{"formula": "TmCrO4 (I41/amd, Z = 4, diffraction)", "source": "measured", "conventional cell volume [Å³]": 305.6}
{"formula": "Mn5Si3 (P63/mcm, Z = 2, 300 K, time-of-flight neutron powder diffraction)", "source": "measured", "conventional cell volume [Å³]": 199.4}
{"formula": "MnAl2O4 (spinel, Fd-3m, 56 atoms per cell)", "source": "measured", "conventional cell volume [Å³]": 552.4}
{"formula": "Cs (Im-3m, 2 atoms per cell)", "source": "measured", "conventional cell volume [Å³]": 220.9}
{"formula": "SrF2 (fluorite, Fm-3m, Z = 4)", "source": "measured", "conventional cell volume [Å³]": 196.1}
{"formula": "Dy5Pd2In4 (Pbam, 22 atoms per cell, 295 K, powder XRD)", "source": "measured", "conventional cell volume [Å³]": 524.1}
{"formula": "Co2Al5 (hexagonal, P63/mmc, Z = 4)", "source": "measured", "conventional cell volume [Å³]": 388.3}
{"formula": "Pt3Y (ordered Cu3Au type, Pm-3m, Z = 1)", "source": "measured", "conventional cell volume [Å³]": 67.67}
{"formula": "GeBi4Te7 (P-3m1, 12 atoms per cell, powder X-ray diffraction)", "source": "measured", "conventional cell volume [Å³]": 393.1}
{"formula": "InBi (P4/nmm, Z = 2, 351 K)", "source": "measured", "conventional cell volume [Å³]": 121.3}
{"formula": "Na3MgC2ClO6 (Fd-3m, Z = 16, diffraction)", "source": "measured", "conventional cell volume [Å³]": 2774}
{"formula": "Mg(OH)2 (brucite, P-3m1, 5 atoms per cell, 299 K, X-ray diffraction)", "source": "measured", "conventional cell volume [Å³]": 40.9}
{"formula": "AcBr3 (P63/m, Z = 2, diffraction)", "source": "measured", "conventional cell volume [Å³]": 264.5}
{"formula": "DyPo (NaCl type, Fm-3m, Z = 4, 298 K)", "source": "measured", "conventional cell volume [Å³]": 239.9}
{"formula": "BeS (zinc blende, F-43m, Z = 4)", "source": "measured", "conventional cell volume [Å³]": 115}
{"formula": "Ca2CuCl2O2 (I4/mmm, 14 atoms per cell, diffraction)", "source": "measured", "conventional cell volume [Å³]": 223.8}
{"formula": "LaOFeAs (P4/nmm, Z = 2, 298 K, undoped)", "source": "measured", "conventional cell volume [Å³]": 142.3}
{"formula": "Ca6Si3H2O13 (P-1, 48 atoms per cell, diffraction)", "source": "measured", "conventional cell volume [Å³]": 597.5}
{"formula": "Mg2SiO4 (ringwoodite (spinel), Fd-3m, Z = 8, synthetic)", "source": "measured", "conventional cell volume [Å³]": 526.5}
{"formula": "KClO4 (H0_5 type, cubic, F-43m, 24 atoms per cell, 598 K)", "source": "measured", "conventional cell volume [Å³]": 423.6}
{"formula": "CsGeI3 (cubic perovskite, Pm-3m, Z = 1, 573 K)", "source": "measured", "conventional cell volume [Å³]": 221.4}
{"formula": "Dy2CoSi2 (C2/m, 20 atoms per cell, diffraction)", "source": "measured", "conventional cell volume [Å³]": 375.1}
{"formula": "MgTiO3 (geikielite, R-3, hexagonal axes, Z = 6, powder, 1573 K, high-temperature XRD)", "source": "measured", "conventional cell volume [Å³]": 321.3}
{"formula": "ZrCuH8C2NCl6 (P21/c, 76 atoms per cell, 293 K, diffraction)", "source": "measured", "conventional cell volume [Å³]": 1151}
{"formula": "AgC2ON6H7 (P21/c, Z = 4, 296 K, diffraction)", "source": "measured", "conventional cell volume [Å³]": 644.1}
{"formula": "Ba2Hg3Pd7O14 (C2/m, 52 atoms per cell, diffraction)", "source": "measured", "conventional cell volume [Å³]": 717.2}
{"formula": "Ce3Ni13B2 (P6/mmm, Z = 1, 298 K)", "source": "measured", "conventional cell volume [Å³]": 233.2}
{"formula": "Ni3N (P6322, 8 atoms per cell)", "source": "measured", "conventional cell volume [Å³]": 79.66}
{"formula": "Mg2PtSi (ordered Na3As type, P63/mmc, 8 atoms per cell)", "source": "measured", "conventional cell volume [Å³]": 133.9}
{"formula": "Na2NiScF7 (Imma, Z = 4, powder)", "source": "measured", "conventional cell volume [Å³]": 564.7}
{"formula": "BaHfS3 (Pnma, 20 atoms per cell)", "source": "measured", "conventional cell volume [Å³]": 485.6}
{"formula": "Ca14MnBi11 (I41/acd, Z = 8, diffraction)", "source": "measured", "conventional cell volume [Å³]": 6481}